Calculated properties

| formula | symmetry | method | remark | result | experiment |
|---|---|---|---|---|---|
| CsK2Au3Bi2 | R-3m, No. 166 | HSE06 | - | computed smallest valence-to-conduction band separation at the same k-point 1.39 eV | - |
| Ra2Ir | Fm-3m | r2SCAN+rVV10 | - | volumetric mass density 9.67 g/cc; energy above the convex hull of competing phases 116 meV atom⁻¹; cohesive energy per atom 3.65 eV atom⁻¹; density of states at the Fermi energy 0.72 per eV per atom | - |
| KO3Cl phase II | R3m, No. 160 | PBEsol | - | V/N 16.2 A^3/atom | KO3Cl (P21/m): volume = 17.05 Å³/atom (diffraction) |
| LuOCl | R-3m, No. 166 | HSE06 | - | computed smallest valence-to-conduction band separation at the same k-point 6.30 eV | - |
| NaCaCrH6 | F-43m, No. 216 | r2SCAN | - | magnetic moment 0.00 μB per atom | - |
| rock-salt PbTe | Fm-3m | PBE | - | aggregate compressional wave velocity VP 2.995 km/s; transverse elastic wave velocity in the polycrystal 1.740 km/s; θD from elastic constants 175.1 K | longitudinal speed of sound = 2910 m/s (300 K, ultrasonic pulse-echo), transverse speed of sound = 1610 m/s, or 1.61 km/s (rock-salt, ultrasonic), Debye temperature = 168 K (rocksalt, single crystal, calorimetric, thermal relaxation calorimetry) |
| CsCl-type RhAl | - | r2SCAN | doubtful | D(E) averaged from about 0.4 eV below to about 0.4 eV above EF 0.268 states/eV per atom | - |
| AuPClF3 | P2_1/m, No. 11 | r2SCAN+rVV10 | - | ΔEf -1.90 eV atom⁻¹ | - |